{"formula": "Se2SrZn", "sg": "I-42d", "xc": "r2SCAN+rVV10", "average volume per atom [Å3/atom]": 25.9}
{"formula": "CrTaV", "sg": "Imma", "xc": "r2SCAN meta-GGA", "mean atoms-in-molecules (AIM) charge on Ta [e]": 0.47, "mean atoms-in-molecules (AIM) charge on V [e]": 0.20, "mean atoms-in-molecules (AIM) charge on Cr [e]": -0.68}
{"formula": "GaMg2Pd5Si2", "sg": "P4/mbm", "xc": "r2SCAN meta-GGA", "electric field gradient (EFG) Vzz at magnesium nuclei [×10²¹ V/m²]": -0.87, "EFG asymmetry (Mg)": 0.94, "magnitude of e²qQ/h at the Mg site [MHz]": 4.19, "position of the highest-frequency peak in the magnesium NQR spectrum [MHz]": 1.12, "electric field gradient (EFG) Vzz at gallium nuclei [×10²¹ V/m²]": -0.95, "EFG asymmetry (Ga)": 0.00}
{"formula": "AsNiO2", "sg": "P1", "xc": "r2SCAN+U", "B/G": 2.27, "longitudinal elastic wave velocity (vl) [km/s]": 5.05, "speed of sound (transverse waves) [km/s]": 2.66, "average acoustic velocity [km/s]": 2.97, "Debye temperature [K]": 372, "theoretical minimum κL [W m-1 K-1]": 1.0}
{"formula": "L12 Ni3Ge", "sg": "Pm-3m", "case": "Cd substituting for Ge, 1 in 8", "xc": "r2SCAN meta-GGA", "electronic DOS in a window of about ±0.4 eV centered on the Fermi energy [states/eV per atom]": 0.798}
{"formula": "GdO6Rb3Sc2", "sg": "P63/mcm", "xc": "an estimate of Ce³⁺'s light (PBEsol ΔSCF and a learned potential's force constants, scaled to measurement)", "predicted energy of the 5d–4f luminescence of Ce³⁺ [eV]": 1.87}
{"formula": "Am3LaMn4O12", "sg": "Pm", "xc": "r2SCAN+U", "average QTAIM atomic volume of La [Å3]": 17.2, "average QTAIM atomic volume of Mn [Å3]": 7.7, "average QTAIM atomic volume of Am [Å3]": 16.8, "average QTAIM atomic volume of O [Å3]": 11.9}
{"formula": "La5Se6", "sg": "C2/m", "xc": "r2SCAN+rVV10", "elastic constant C11 [GPa]": 97.4, "elastic constant C12 [GPa]": 30.1, "elastic constant C13 [GPa]": 45.2, "elastic constant C22 [GPa]": 97.2, "elastic constant C23 [GPa]": 45.5, "elastic constant C33 [GPa]": 81.8}
{"formula": "IrPt8", "sg": "I4/mmm", "xc": "r2SCAN meta-GGA", "compression modulus [GPa]": 270}
{"formula": "FeGe2", "sg": "Fm-3m", "case": "(111) surface plane, Ge termination above Fe", "xc": "r2SCAN meta-GGA", "Fe magnetic moment (topmost sites, within atomic spheres) [μ_B]": 2.46}
{"formula": "AsSbTe3", "sg": "C2/m", "case": "temperature: 600, carriers: electrons, doping: 19", "xc": "strained cells' stresses (r2SCAN+rVV10)", "longitudinal elastic modulus (AMSET input) [GPa]": 48}
{"formula": "film of Os3W on a-SiO2", "xc": "r2SCAN meta-GGA", "remark": "a learned potential made the glass", "gate electrode EWF [eV]": 4.510, "metal work function after separation from the dielectric [eV]": 4.790, "unrelaxed W_sep [J m-2]": 1.143}
{"formula": "Cs2LaYSe4", "sg": "P-3m1", "xc": "r2SCAN meta-GGA", "r2SCAN band gap without spin-orbit coupling [eV]": 2.37}
{"formula": "C8H14N4O4S2Zn", "sg": "C2/c", "xc": "r2SCAN+rVV10", "electron density-of-states effective mass [mₑ]": 11, "conduction band effective density of states Nc at 300 K [cm^-3]": 9e+20, "energy distance from the lowest conduction band to the next [eV]": 0.00, "effective mass (holes) [mₑ]": 6.2, "hole DOS effective mass [mₑ]": 7.0, "effective density of states at the valence band edge at 300 K [cm^-3]": 4.6e+20}
{"formula": "Al6BeO10", "sg": "P21/c", "xc": "revPBE+D3", "calculated band gap Eg [eV]": 5.50}
{"formula": "CaCu8Ni4", "sg": "I4/mmm", "xc": "r2SCAN meta-GGA", "compression modulus [GPa]": 141}